DFT results

| compound | space group | case | theory | remark | result | experimental value |
|---|---|---|---|---|---|---|
| F6GaLiMg | P4_2nm | - | r2SCAN+rVV10 | - | bulk modulus 90 GPa | - |
| Ag2MgS4Sn | I-4 | self-trapped electron | DFT (r2SCAN) | no self-trapped carrier was found | stabilisation energy of the self-trapped state 0.00 eV | - |
| CoLaSc3 | Pm-3m | - | DFT (r2SCAN) | - | unscreened plasma energy of the conduction electrons 2.94 eV; lowest plasmon frequency 12.18 eV; total solar absorptance of an opaque surface 44 %; fraction of daylight transmitted by a 10-nm-thick film 21 %; average interband contribution to Im(ε) in the 800–2500 nm range 30 | - |
| In8IrLa2 | P4/mmm | - | DFT (r2SCAN) | - | average phonon frequency of the La atoms 116 cm^-1; average phonon frequency of the Ir atoms 104 cm^-1; average phonon frequency of the In atoms 98 cm^-1 | - |
| B2C2Y | P4/mbm | - | DFT (r2SCAN) | - | theoretical VBM–CBM gap 0.00 eV | band gap = 0 eV (a metal, no gap) |
| CRe | Pm-3m | - | DFT (r2SCAN) | - | total magnetic moment per atom 0.00 μ_B/atom | - |
| MoV | Cmmm | - | DFT-PBEsol | - | formation energy per atom -0.10 eV per atom | - |
| F7GdHf | P2_1 | - | DFT (r2SCAN) | - | total magnetic moment per atom 0.00 μ_B/atom | - |
| Cl6Na2Os | R-3 | -0.5% (0001) biaxial strain | PBEsol+SOC | - | maximum site-projected spin moment 1.057 μB; largest magnitude of the atomic orbital moment μL 0.351 μB | - |
| AgF6GaRb2 | Fm-3m | - | DFT (r2SCAN) | - | average Rb Bader charge 0.91 e; average Ag Bader charge 0.80 e; average Ga Bader charge 2.18 e; average F Bader charge -0.80 e | - |
| Co8FeHf3 | R3m | neutral cobalt on the hafnium site (Co_{Hf}) (next to 12 Co, 1 Fe and 3 Hf), 36-atom simulation cell | DFT-PBEsol | - | DOS near EF (about ±0.4 eV) 1.286 states/eV per atom; spin polarization near EF -44.70 %; net spin magnetic moment per cell 32.85 μB; maximum site-projected spin moment 2.737 μB | - |
| LiNaO4Zn3 | Cm | - | r2SCAN+SOC | - | r2SCAN band gap with spin-orbit coupling 1.93 eV | - |
| Cl5FeNa | C2/c | - | r2SCAN+U+rVV10 | - | E above hull 125 meV/atom; crystal density 2.61 g/cc | - |
| cubic BaNbO3 | - | T = 300 K | DFT (r2SCAN) | - | upper cut-off frequency enclosing 50% of the integrated spectral thermal conductivity κ(ω) 83 cm^-1; upper cut-off frequency enclosing 90% of the integrated spectral thermal conductivity κ(ω) 325 cm^-1 | - |
| LuNbO4 (001) | P2/c | top layer O, then O and LuNb | DFT (r2SCAN) | - | height of occupied surface states above the valence-band maximum (VBM) 0.17 eV; tensile surface stress τ averaged over in-plane directions 3.0 N/m | - |
| GaTa4Zn | P4/mcc | - | DFT (r2SCAN) | - | L* value 78; CIELAB a* (+ red, − green) -2; color parameter b* 2; C* 3 | - |